## ZrBr2 (R3m, no. 160)
r2SCAN+rVV10 results
m_h (∥ ab): 0.45 m₀

## Mg3MoO6 (R3, no. 146), electrons in the conduction band
HSE06 + SOC results
thermoelectric power (TEP) at 900 K with doping of 1e+18 per cubic centimetre: -843 uV/K
thermoelectric power (TEP) at 900 K with doping of 1e+19 per cubic centimetre: -644 uV/K
thermoelectric power (TEP) at 900 K with doping of 1e+20 per cubic centimetre: -446 uV/K
thermoelectric power (TEP) at 900 K with doping of 1e+21 per cubic centimetre: -248 uV/K

## wurtzite GaN, (Cd_Ga–Si_Ga) defect complex
HSE06 results
E_b (E_F at the VBM, positive if bound): 0.25 eV
E_b (E_F at midgap, positive if bound): 0.62 eV
E_b (E_F at the CBM, positive if bound): 0.62 eV
E_b (neutral defects, positive if bound): 3.35 eV

## KBiS2(10-14)/ZnTe(110) interface
r2SCAN+rVV10 results
work of separation: 0.371 J m-2
d_min (film–substrate): 2.34 Å
interfacial dipole shift: -1.18 eV

## Cmcm LaRh(010) on Pm-3m ZrRh3(100)
r2SCAN+rVV10 results
work of separation: 3.26 J m-2
d_min (film–substrate): 2.90 Å
ΔΦ (LaRh relative to ZrRh3): -2.05 eV

## Li2IrGa (F-43m)
r2SCAN results
absorption cross section per unit volume of a small sphere in water from 400 to 700 nm: 20 μm²/μm³
absorption cross section per unit volume of a small sphere in water from 700 to 1350 nm: 4.0 μm²/μm³

## Ni2In3 (P-3m1, no. 164)
PBEsol results
min. optical phonon freq. at Γ (imag. as negative): 111.2 1/cm
basal-plane ρ_e-ph at 300 K: 6.366 uOhm cm
phonon-limited resistivity along the c axis at 300 K: 9.449 uOhm cm
λ_e-ph: 0.158
electron mean free path at 300 K: 21.06 nm

## La6In2Ge (P-62m)
r2SCAN results
maximum ρλ over the transport axes: 53.7 ×10⁻¹⁶ Ω m²
spin polarization of the current: 72 %

## FeIr3 (I4/mmm, no. 139)
r2SCAN results
interband imaginary permittivity ε″ at 0.5 eV: 88
interband imaginary permittivity ε″ at 0.75 eV: 76
interband imaginary permittivity ε″ at 1 eV: 68
interband imaginary permittivity ε″ at 1.25 eV: 58
interband imaginary permittivity ε″ at 1.5 eV: 54
interband imaginary permittivity ε″ at 2 eV: 42

## zinc blende BP (F-43m, no. 216)
rSCAN results
V/N: 11.6 Å^3/atom
expt.: volume 11.68 Å³/atom (diffraction)

## CsNa2Be6(BO3)5 (C2, no. 5)
HSE06 results
clamped-ion dielectric permittivity ε(∞): 2.37
refraction index: 1.54
birefringence Δn: 0.044
reflectivity below the band gap: 0.045
electronic polarizability: 24.2 Å³ per formula unit

## Bi2MoO6 (Pca21, no. 29)
r2SCAN results
stiffness coefficient c44: 55.5 GPa
stiffness coefficient c55: 34.0 GPa
stiffness coefficient c66: 67.3 GPa

## Sr2MgRhO5 (Cmc21, no. 36)
r2SCAN shifted to the HSE06 gap results
direct absorption onset at α = 10 μm⁻¹: 1.63 eV
photovoltaic efficiency limit of a 0.5 μm film from direct optical transitions: 27.3 %

## MgNbCuNi (F-43m, no. 216)
LAK results
electronic DOS in a window of about ±0.2 eV centered on the Fermi energy: 0.471 states/eV per atom
mean Fermi velocity ⟨v_F⟩: 2.820 10⁵ m/s

## Nb5WMo4 (P4/mmm), (101) surface, 12.5 Å film
r2SCAN results
remark: doubtful
electronic DOS in a window of about ±0.2 eV centered on the Fermi energy: 0.856 states/eV per atom

## Rb2Fe2Br7 (P1, no. 1)
r2SCAN+U+rVV10 results
average QTAIM atomic volume of Rb: 28.8 Å3
average QTAIM atomic volume of Fe: 13.2 Å3
average QTAIM atomic volume of Br: 40.1 Å3

## Zr2IrCu (P21/m, no. 11)
r2SCAN results
unscreened Drude ħω_p: 2.98 eV
lowest bare plasma energy over all polarisations: 2.92 eV
lowest plasmon energy ħω_pl: 15.20 eV
solar absorptance at zero transmittance: 43 %
daylight transmittance of a 10 nm film: 25 %
width of the photon-energy range with hyperbolic dispersion: 0.00 eV

## ErScSeS2 (Pnma)
r2SCAN results
bulk modulus K: 72 GPa

## Hf3Ru6InGa2 (Immm, no. 71)
r2SCAN+SOC results
electronic DOS in a window of about ±0.4 eV centered on the Fermi energy: 0.857 states/eV per atom
E_mix (ref. HfRu2In and HfRu2Ga, both Fm-3m): 8.301 meV per atom

## La3GaTe6 (Cmc21)
r2SCAN's bands fitted to HSE06's (with spin-orbit coupling) results
HSE06 band gap of the underlying bands, including spin–orbit coupling: 1.33 eV

## NbV2Se4Te2 (P3m1, no. 156), spins ferromagnetic
rev-vdW-DF2 results
total magnetic moment per atom: 0.26 μB/atom

## NaAg2PuCl6 (R-3, no. 148)
r2SCAN+U results
enthalpy of formation: -1.63 eV/atom

## ZrSiO4 (I41/amd)
B3LYP results
theoretical band gap E_g: 6.75 eV
expt.: band gap 7.1 eV (estimate from synchrotron-excited luminescence spectra)

## TaS3 (P21/m)
r2SCAN + SOC results
remark: The undoped crystal's own electrons and holes change the coefficient by 10 μV/K or more up to 10¹⁹ per cm³ at 300 K, up to 10²⁰ at 600 K and up to 10²⁰ at 900 K, and the second set's often at heavier doping and lower temperature too. Those values, of which some even have their sign reversed, hang on the gap, and on giving electrons and holes the same relaxation time. r2SCAN usually makes a gap too narrow. HSE06 gives these bands a gap of 0.49 eV
intrinsic Seebeck coefficient along the direction of highest electrical conductivity at 300 K: -118 uV/K
intrinsic Seebeck coefficient along the direction of highest electrical conductivity at 600 K: -100 uV/K
intrinsic Seebeck coefficient along the direction of highest electrical conductivity at 900 K: -94 uV/K
undoped Seebeck coefficient along the second-best conducting direction at 300 K: 279 uV/K
undoped Seebeck coefficient along the second-best conducting direction at 600 K: 164 uV/K
undoped Seebeck coefficient along the second-best conducting direction at 900 K: 117 uV/K

## Y3CuAl3Sn2 (P-62m, no. 189)
r2SCAN results
interband imaginary permittivity ε″ at 0.5 eV: 24
interband imaginary permittivity ε″ at 0.75 eV: 17
interband imaginary permittivity ε″ at 1 eV: 16
interband imaginary permittivity ε″ at 1.25 eV: 23
interband imaginary permittivity ε″ at 1.5 eV: 29
interband imaginary permittivity ε″ at 2 eV: 26

## UCoAl4 (P-62m, no. 189)
r2SCAN results
density of states at the Fermi level: 0.53 per eV per atom

## Au2AgSb (P4/mmm, no. 123)
PET-MAD-S 1.6 (machine-learned potential) results
remark: without LO-TO splitting
ω_max(Γ): 152 1/cm

## Ca4Ti4O11 (Pm, no. 6)
r2SCAN+U results
nearest-neighbour Ti–O distance: 1.88 Å
nearest-neighbour Ca–O distance: 2.31 Å

## Ca6GeO8 (Fm-3m, no. 225)
r2SCAN results
clamped-ion dielectric permittivity ε(∞): 3.37
phonon contribution to the static permittivity: 8.24
refraction index: 1.84
birefringence Δn: 0.000
reflectivity below the band gap: 0.087
electronic polarizability: 21.9 Å³ per formula unit

## Rb4MoS4 (P-43m)
SevenNet-l3i5 (machine-learned potential) results
min. optical phonon freq. at Γ (imag. as negative): 18.36 1/cm

## ordered LaIn0.5Ga0.5 (Fm-3m, no. 225)
r2SCAN results
plasma energy ħω_p: 3.43 eV
RMS Fermi velocity: 5.56 ×10⁵ m/s
ρλ: 28.2 ×10⁻¹⁶ Ω m²

## Hg2Os2O7 (Fd-3m)
r2SCAN results
Hg 5d orbital occupancy per atom: 9.9
mercury 5d band centre (filled states only, Fermi level at zero): -6.00 eV
Os 5d orbital occupancy per atom: 5.3
osmium 5d band centre (filled states only, Fermi level at zero): -4.60 eV
O 2p orbital occupancy per atom: 4.9
oxygen 2p band centre (filled states only, Fermi level at zero): -4.52 eV